Computed values

| formula | space group | system | lab value | method | result |
|---|---|---|---|---|---|
| delafossite cuprous aluminate | R-3m | +1% biaxial strain parallel to (0001), zero out-of-plane strain | - | DFT-PBEsol | softest optical mode frequency at q = 0 (negative if unstable) 155.1 cm-1 |
| AlB2-type scandium diboride | P6/mmm | - | resistivity 15 μΩ cm (295 K), resistivity 55 μΩ cm (293 K, approximate, read from a figure) | DFT-PBEsol | softest optical mode frequency at q = 0 (negative if unstable) 426.3 cm-1; phonon-limited in-plane resistivity ρ$_{ab}$ at 300 K 7.458 micro-ohm cm; phonon-induced electrical resistivity in the c direction at 300 K 8.712 micro-ohm cm; electron-phonon coupling strength λ 0.303; electronic MFP λ$_{e}$ (T = 300 K) 13.80 nm |
| hcp zinc | P6$_{3}$/mmc | 4 GPa | - | DFT-PBEsol | softest optical mode frequency at q = 0 (negative if unstable) 76.88 cm-1 |
| rutile rhodium dioxide | - | - | RhO2 (P42/mnm): resistivity 80 μΩ cm (film, 295 K) | DFT-PBEsol | softest optical mode frequency at q = 0 (negative if unstable) 148.2 cm-1; phonon-limited in-plane resistivity ρ$_{ab}$ at 300 K 9.445 micro-ohm cm; phonon-induced electrical resistivity in the c direction at 300 K 12.36 micro-ohm cm; electron-phonon coupling strength λ 0.172; electronic MFP λ$_{e}$ (T = 300 K) 11.93 nm |
| tetragonal tungsten disilicide | I4/mmm | (100) biaxial strain, ε = -0.5% | - | DFT-PBEsol | softest optical mode frequency at q = 0 (negative if unstable) 266.3 cm-1 |
| beta-Sn | I41/amd | +0.8% biaxial strain in the (001) plane | - | PET-OMAD-S (machine-learned potential) | softest optical mode frequency at q = 0 (negative if unstable) 39.37 cm-1 |
| WTaGe$_{2}$Si$_{2}$ | P4mm | - | - | MACE-MPA-0 (machine-learned potential) | softest optical mode frequency at q = 0 (negative if unstable) 93.17 cm-1 |
| Co-Al compound CoAl$_{3}$ | P4/mmm | - | - | DFT-PBE | softest optical mode frequency at q = 0 (negative if unstable) 92.96 cm-1 |
| delta′-niobium nitride | P6$_{3}$/mmc | - | NbN (phase not stated): resistivity 78 μΩ cm, electron–phonon coupling constant 0.95 (femtosecond pump-probe reflectivity) | DFT-PBEsol | softest optical mode frequency at q = 0 (negative if unstable) 176.0 cm-1; phonon-limited in-plane resistivity ρ$_{ab}$ at 300 K 15.83 micro-ohm cm; phonon-induced electrical resistivity in the c direction at 300 K 12.93 micro-ohm cm; electron-phonon coupling strength λ 0.187; electronic MFP λ$_{e}$ (T = 300 K) 15.46 nm |
| calcium magnesium phosphide CaMg$_{2}$P$_{2}$ | P-3m1 | - | - | PET-OMat-S (machine-learned potential) | softest optical mode frequency at q = 0 (negative if unstable) 158.2 cm-1; isotropic average of the lattice thermal conductivity tensor at 300 K 6.618 W/(m K); 300 K lattice thermal conductivity (LTC) transverse to the c axis 6.868 W/(m K); c-axis component of the lattice thermal conductivity tensor at 300 K 6.119 W/(m K); lattice thermal conductivity (κ$_{xx}$ + κ$_{yy}$ + κ$_{zz}$)/3 at 300 K with one isotope per element 6.763 W/(m K) |
| Ru-Rh-Ni compound Ru$_{2}$RhNi | P3m1 | - | - | DFT-r2SCAN | softest optical mode frequency at q = 0 (negative if unstable) 116.0 cm-1 |
| titanium dibromide (TiBr$_{2}$) | Fm-3m | - | - | DFT-PBEsol | softest optical mode frequency at q = 0 (negative if unstable) 153.8 cm-1 |